rhombohedral BaMgSe2 (space group R-3m, no. 166)
functional: HSE06
calculated least direct gap: 2.96 eV

NbSeBr3 (space group P2/c)
functional: HSE06
calculated least direct gap: 1.86 eV

CsNaHfF6 (space group P63mc)
functional: r²SCAN
electronic permittivity: 1.94

hexagonal Tc2B2C (space group P63/mmc, no. 194)
functional: r²SCAN
density: 8.23 g/cm³
energy above competing phases: 42 meV/atom
cohesive energy: 6.79 eV/atom
states at Fermi level: 0.23 per eV per atom

3R-CuAlO2
functional: PBEsol+D3
volume: 9.8 Å³/atom
measured: volume = 10.04 Å³/atom (diffraction)

orthorhombic SiC3 (space group Imm2, no. 44), +3% strain along [100], no Poisson relaxation
functional: GGA-PBEsol
hole mass (harmonic mean over directions): 0.544 m_e
energy relative to the unstrained cell: 13.58 meV/atom
uniaxial stress, positive in tension: 17.61 GPa

orthorhombic IrZnGa (space group Fdd2, no. 43)
functional: r²SCAN
density: 13.01 g/cm³
cohesive energy: 4.21 eV/atom
states at Fermi level: 0.09 per eV per atom

hexagonal Ra2CaCl6 (space group P-62m, no. 189)
functional: r2SCAN+rVV10
remark: without LO-TO splitting
highest zone-center phonon: 236 cm-1

rhombohedral In2ZrBr3Cl3 (space group R3, no. 146)
functional: an independent-particle absorption spectrum (r2SCAN+rVV10, shifted to HSE06's gap)
birefringence at 589 nm: 0.091
refractive index at 589 nm: 2.29
calculated height of the onset of absorption above the band gap: 0.18 eV

UTaCN (space group Pnma)
functional: r²SCAN
volume: 13.0 Å³/atom

monoclinic Na2Ti5O11 (space group C2/m, no. 12)
functional: r²SCAN
formation energy: -3.12 eV/atom

MnCoB2 (space group P21/m)
functional: GGA-PBEsol
magnetic moment: 0.46 μB/atom
measured: Co0.5Mn0.5B (alloy, Pnma): saturation moment per atom = 0.4245 μB (VSM)